1. intermetallic TiPd3Sn (space group Cmcm): r2SCAN ΔE_hull 0.0 meV/atom, E_coh 4.68 eV atom⁻¹, electronic density of states at the Fermi level N(EF) 0.40 per eV per atom, γ_bare 4.65 mJ/(mol K²), D_calc 10.04 g/cm3, ΔEf with SOC -0.626 eV atom⁻¹
2. vanadium platinum nitride V2PtN (space group P63/mmc): r2SCAN ΔE_hull 71 meV/atom, E_coh 5.90 eV atom⁻¹, electronic density of states at the Fermi level N(EF) 0.64 per eV per atom, γ_bare 6.04 mJ/(mol K²), D_calc 11.14 g/cm3, ΔEf with SOC -0.944 eV atom⁻¹
3. scandium molybdenum oxide Sc2MoO6 (space group P321), element: O: r2SCAN, harmonic upper edge divided by lower edge of the lowest-frequency gap in the r2SCAN phonon spectrum (set to 1 without a gap) 1.01, r2SCAN ZPE 70.0 meV/atom, S_vib(298 K, r2SCAN) 158.4 J/(mol K), r2SCAN O-projected mean phonon frequency ⟨ω⟩ 439 cm^-1, ⟨F⟩_O (r²SCAN) 212 N/m, RMS displacement of O along one axis at 0 K (r2SCAN) 0.0552 Å
4. Ca2AuZnSn2 (space group P-6m2): r2SCAN ΔE_hull 60 meV/atom, E_coh 3.23 eV atom⁻¹, electronic density of states at the Fermi level N(EF) 0.49 per eV per atom, γ_bare 6.90 mJ/(mol K²), D_calc 6.44 g/cm3, ΔEf with SOC -0.643 eV atom⁻¹
5. titanium tantalum vanadium carbide TiTa2VC3 (space group R3m): PBEsol+DMFT γel 14.273 mJ/(mol K²)
6. scheelite-type O4RbRe: r2SCAN constant-volume heat capacity (Cv, 50 K) 47.4 J/(mol K), constant-volume heat capacity (Cv, 100 K) 73.2 J/(mol K), constant-volume heat capacity (Cv, 200 K) 99.6 J/(mol K), constant-volume heat capacity (Cv, 298 K) 114.6 J/(mol K), constant-volume heat capacity (Cv, 600 K) 135.6 J/(mol K), constant-volume heat capacity (Cv, 1000 K) 144.0 J/(mol K)
7. rubidium potassium zinc fluoride Rb4KZn3F12 (space group Im-3m): r2SCAN ΔE_hull 4 meV/atom, E_coh 3.66 eV atom⁻¹, electronic density of states at the Fermi level N(EF) 0.25 per eV per atom, γ_bare 12.0 mJ/(mol K²), D_calc 4.34 g/cm3
8. tantalum vanadium tin sulfide TaV2SnS8 (space group P2/m): PBEsol+DMFT γel 72.68 mJ/(mol K²)
9. GeOZr3 (space group Cmcm): a learned potential, harmonic, on a structure that the potential relaxed and DFT didn't upper edge divided by lower edge of the lowest-frequency gap in the phonon spectrum computed with a machine-learning force field (1 without a gap) 1.33, ZPE (MLIP) 41.8 meV/atom, vibrational contribution to the entropy at T = 298 K (ML potential) 133.5 J/(mol K)
10. TiPdIn, (10-10) film, about 8 Å thick, with Mg for the outermost In: PBEsol+DMFT γel 10.839 mJ/(mol K²)
11. Bi2GeTe4 (space group R-3m): r2SCAN+rVV10 entropy of lattice vibrations at 50 K 73.5 J/(mol K), entropy of lattice vibrations at 100 K 166.6 J/(mol K), entropy of lattice vibrations at 200 K 279.3 J/(mol K), entropy of lattice vibrations at 298 K 347.2 J/(mol K), entropy of lattice vibrations at 600 K 468.3 J/(mol K), entropy of lattice vibrations at 1000 K 557.2 J/(mol K) [observed: standard entropy 354 J/(mol K) (polycrystal, 298 K, EMF of concentration cells)]
12. Ba4Ge2O (space group P21/m): r2SCAN ΔE_hull 106 meV/atom, E_coh 3.86 eV atom⁻¹, electronic density of states at the Fermi level N(EF) 0.17 per eV per atom, γ_bare 2.73 mJ/(mol K²), D_calc 4.84 g/cm3
13. CaNi4O8 (space group R-3m): r2SCAN+U equilibrium volume at 300 K 12.04 A^3/atom, theoretical density at a temperature of 300 K 4.27 g/cm3, static bulk modulus B0 99 GPa, bulk modulus B at 0 K 96 GPa, bulk modulus B at 300 K 95 GPa, heat capacity Cp at 300 K 229 J/(mol K)
14. ZrO2 (space group P42/nmc): r2SCAN direction-averaged CLTE at 300 K 11.31 10⁻⁶/K, Gruneisen gamma at 300 K 2.243, Cp(300 K) 57.87 J/(mol K), entropy at 298.15 K 55.71 J/(mol K) [observed: linear thermal expansion coefficient 8.4 10⁻⁶/K (TZP ceramic), heat capacity 51.6 J/(mol K) (tetragonal, ceramic, 298 K); ZrO2 (phase not stated): standard entropy 50.36 J/(mol K) (298 K)]
15. delta-WN (space group P-6m2): PET-OMAD-S (machine-learned potential) direction-averaged CLTE at 300 K 6.892 10⁻⁶/K, Gruneisen gamma at 300 K 2.202, Cp(300 K) 41.62 J/(mol K), entropy at 298.15 K 47.10 J/(mol K)
16. intermetallic Rh3NiGa2 (space group P-3m1), sheared by +1.5% between the [0001] and [11-20] axes: PBEsol+DMFT γel 26.838 mJ/(mol K²)
17. ZnNi5 (space group P6/mmm): PBEsol+DMFT γel 81.12 mJ/(mol K²)
18. intermetallic TiAl2 (space group P2/m): PBEsol+DMFT γel 3.189 mJ/(mol K²)
19. NiSnSb (space group Pmn21): r2SCAN, harmonic upper edge divided by lower edge of the lowest-frequency gap in the r2SCAN phonon spectrum (set to 1 without a gap) 1.19, r2SCAN ZPE 26.2 meV/atom, S_vib(298 K, r2SCAN) 113.1 J/(mol K)
20. Ba2Nb3O9 (space group P-3m1): r2SCAN, harmonic, at constant volume isochoric heat capacity at 298 K from r2SCAN harmonic lattice dynamics 281 J/(mol K)
21. AgHg2InTe4 (space group I-42m): r2SCAN+rVV10 constant-volume heat capacity (Cv, 50 K) 114.4 J/(mol K), constant-volume heat capacity (Cv, 100 K) 167.2 J/(mol K), constant-volume heat capacity (Cv, 200 K) 190.4 J/(mol K), constant-volume heat capacity (Cv, 298 K) 195.2 J/(mol K), constant-volume heat capacity (Cv, 600 K) 198.4 J/(mol K), constant-volume heat capacity (Cv, 1000 K) 199.2 J/(mol K)
22. lithium barium gold antimonide LiBa2AuSb2 (space group P-6m2): r2SCAN+rVV10 ΔE_hull 5 meV/atom, E_coh 3.68 eV atom⁻¹, electronic density of states at the Fermi level N(EF) 0.011 per eV per atom, γ_bare 0.18 mJ/(mol K²), D_calc 6.45 g/cm3, ΔEf with SOC -1.100 eV atom⁻¹
23. palladium platinum antimonide Pd2Pt9Sb (space group P4/mmm): r2SCAN ΔE_hull 52 meV/atom, E_coh 5.23 eV atom⁻¹, electronic density of states at the Fermi level N(EF) 1.27 per eV per atom, γ_bare 35.9 mJ/(mol K²), D_calc 18.53 g/cm3, ΔEf with SOC -0.063 eV atom⁻¹
24. intermetallic TiCu3 (space group Pmmn): r2SCAN ΔE_hull 7 meV/atom, E_coh 4.19 eV atom⁻¹, electronic density of states at the Fermi level N(EF) 0.64 per eV per atom, γ_bare 6.08 mJ/(mol K²), D_calc 7.86 g/cm3
25. Hf6Sn2As (space group P-62m): r2SCAN ΔE_hull 0.0 meV/atom, E_coh 5.86 eV atom⁻¹, electronic density of states at the Fermi level N(EF) 0.30 per eV per atom, γ_bare 6.48 mJ/(mol K²), D_calc 12.17 g/cm3, ΔEf with SOC -0.581 eV atom⁻¹
26. Hf3Ge (space group P42/n): r2SCAN ΔE_hull 19 meV/atom, E_coh 6.26 eV atom⁻¹, electronic density of states at the Fermi level N(EF) 0.76 per eV per atom, γ_bare 7.16 mJ/(mol K²), D_calc 12.47 g/cm3, ΔEf with SOC -0.520 eV atom⁻¹
27. palladium tin antimonide Pd4SnSb (space group C2/m): r2SCAN ΔE_hull 63 meV/atom, E_coh 4.13 eV atom⁻¹, electronic density of states at the Fermi level N(EF) 0.43 per eV per atom, γ_bare 6.12 mJ/(mol K²), D_calc 10.4 g/cm3, ΔEf with SOC -0.416 eV atom⁻¹
28. intermetallic PtNi2Pb (space group I-4m2), at the lattice parameters of PtNi2Ga: PBEsol+DMFT γel 5.116 mJ/(mol K²)
29. BNi3Si (space group C2/m): r2SCAN ΔE_hull 65 meV/atom, E_coh 5.32 eV atom⁻¹, electronic density of states at the Fermi level N(EF) 0.28 per eV per atom, γ_bare 3.30 mJ/(mol K²), D_calc 7.28 g/cm3
30. Ca3UZr2N6 (space group C2/m): r2SCAN ΔE_hull 0.0 meV/atom, E_coh 6.03 eV atom⁻¹, electronic density of states at the Fermi level N(EF) 0.26 per eV per atom, γ_bare 7.3 mJ/(mol K²), D_calc 6.29 g/cm3, ΔEf with SOC -1.724 eV atom⁻¹
31. intermetallic Sc3IrGa5 (space group Amm2): r2SCAN ΔE_hull 71 meV/atom, E_coh 4.45 eV atom⁻¹, electronic density of states at the Fermi level N(EF) 0.33 per eV per atom, γ_bare 6.93 mJ/(mol K²), D_calc 7.16 g/cm3, ΔEf with SOC -0.738 eV atom⁻¹
32. potassium neptunium zirconium sulfide K4Np3ZrS8 (space group R-3m): r2SCAN+rVV10 ΔE_hull 18 meV/atom, E_coh 4.95 eV atom⁻¹, electronic density of states at the Fermi level N(EF) 0.16 per eV per atom, γ_bare 6.1 mJ/(mol K²), D_calc 4.91 g/cm3, ΔEf with SOC -1.844 eV atom⁻¹